At the r2SCAN level, EuNa$_2$F$_6$ [Amm2, orthorhombic] shows a magnetic moment per atom of 0.56 μB/atom.

According to BLYP, CuSrO$_2$ [P4/mmm, tetragonal] (using the CaCuO$_2$ cell parameters) has a calculated energy gap of 0.00 eV. As measured, unstrained CuSrO2 (Cmcm) has a band gap of 1.42 eV (single crystal, 300 K, polarized absorption).

At the r²SCAN+rVV10 level, Sc$_3$P$_2$Te [P$\bar{3}$m1, trigonal] shows an elastic shear modulus of 64 GPa and a tensile modulus of 156 GPa.

At the PET-OMat-S (machine-learned potential) level, erbium replacing indium in cubic indium phosphide [F$\bar{4}$3m, cubic] (substitution level 1/16) shows a ΔE$_{sub}$ of -1.43 eV.

At the HSE06+SOC level, conduction electrons in Sn$_2$B$_2$O$_5$ [P1, triclinic] shows a peak τ-scaled power factor σS²/τ at room temperature of 5.4 ×10¹⁰ W/(m K² s), a peak τ-scaled power factor σS²/τ at 600 K of 15 ×10¹⁰ W/(m K² s) and a peak τ-scaled power factor σS²/τ at 900 K of 21 ×10¹⁰ W/(m K² s).

According to r²SCAN+D3(BJ)-ATM, a neutral Sb vacancy (8-fold site) in RbMg4Sb3 [R-3m] (32-atom cell) has a largest local spin magnetic moment μ$_{spin}$ of 0.058 Bohr magnetons.

According to r2SCAN, La$_2$GeO$_7$C [P$\bar{1}$, triclinic] has a cell volume per atom of 13.4 A^3/atom.

At the r2SCAN level, SnCuLi$_2$ [F$\bar{4}$3m, cubic] shows a bulk elastic modulus of 58 GPa.

According to r²SCAN+U, CrCdF$_6$ [R$\bar{3}$, rhombohedral] has an in-plane electron effective mass m*$_{ab}$ of 18 m₀ and a conduction-band effective mass along c of 15 m₀.

According to DD-r²SCANH with spin-orbit coupling, GaIn$_3$SeS$_3$ [Pm, monoclinic] has a calculated energy gap of 2.16 eV.

At the r2SCAN level, InIr$_8$Y$_3$ [R3m, rhombohedral] shows a reflectance at 450 nm of 62 %, a reflectance at 550 nm of 67 %, a reflectance at 633 nm of 70 % and a reflectance at 650 nm of 70 %.

At the r2SCAN level, Zr$_3$Mg [P4/mmm, tetragonal] shows an elastic shear modulus of 36.9 GPa, a tensile modulus of 95.1 GPa, a Poisson ratio of 0.29, a mass per unit volume of 5.34 g/cc, a bulk modulus −V(∂P/∂V) of 74.6 GPa and a universal anisotropy index (5G_V/G$_R$ + K$_V$/K$_R$ − 6) of 1.6.

According to r2SCAN, B on Al's site next to S on N's site in wurtzite AlN [P63mc] has a metastable donor level (+1/0) above E$_v$ of 4.50 eV and a metastable acceptor level (0/-1) above E$_v$ of 4.58 eV.

At the r2SCAN level, CuPdRhTi [Pmmm, orthorhombic] shows a cell volume per atom of 13.7 A^3/atom.

At the r2SCAN level, UNiRbS$_3$ [Cmcm, orthorhombic] shows a magnetic moment per atom of 0.17 μB/atom.

At the HSE06+SOC level, Ca4SbPO [I4mm] shows a carrier concentration n = p in the undoped material at 900 K of 7.9e+14 per cm³.

At the r²SCAN+rVV10 level, Cu$_3$TeS [P2$_1$/m, monoclinic] shows a ⟨V$_{Bader}$⟩(Cu) of 13.7 Å3, a ⟨V$_{Bader}$⟩(Te) of 27.5 Å3 and a ⟨V$_{Bader}$⟩(S) of 21.9 Å3.

At the r2SCAN level, Sc$_2$MgGeO$_6$ [P$\bar{3}$m1, trigonal] ((0001) in-plane biaxial strain of -0.8%) shows a minimum optical phonon frequency ω$_{min}$ at the Γ point (imaginary modes negative) of 37.05 cm^-1.

According to r2SCAN, InAuNi$_4$ [F$\bar{4}$3m, cubic] has a calculated energy gap of 0.00 eV.

At the r²SCAN with HSE06 band edges level, Zr on Lu's site in Lu4Hf3O12 [P-1] (site 2i at 0.39 0.7 0.87, in the growth that favours it most) (remark: further charges may be stable) shows a formation energy for E$_F$ in the middle of the band gap of -1.29 eV.

According to r2SCAN, CuZr$_2$Sc [I4/mmm, tetragonal] has a D(E$_F$) of 0.99 per eV per atom.

At the r²SCAN with HSE06 band edges level, phosphorus replacing silicon in Rh$_2$BaSi$_9$ [C2/c, monoclinic] (lattice site 4e (0, 0.75, 0.25), growth environment where the defect forms most readily) (remark: further charges may be stable) shows an E$_{form}$ at the VBM (q = +1) of 0.49 eV and an E$_{form}$ at the VBM (q = 0) of 0.82 eV.

According to HSE06, ScBaN$_3$ [Pm$\bar{3}$m, cubic] has a cell volume per atom of 15.6 A^3/atom.

At the r2SCAN level, Y2RhPtGa4 [Amm2] shows a ratio of absorption cross-section to particle volume for a small sphere suspended in water at wavelengths of 400 to 700 nm of 18 μm²/μm³ and a ratio of absorption cross-section to particle volume for a small sphere suspended in water at wavelengths of 700 to 1350 nm of 6.3 μm²/μm³.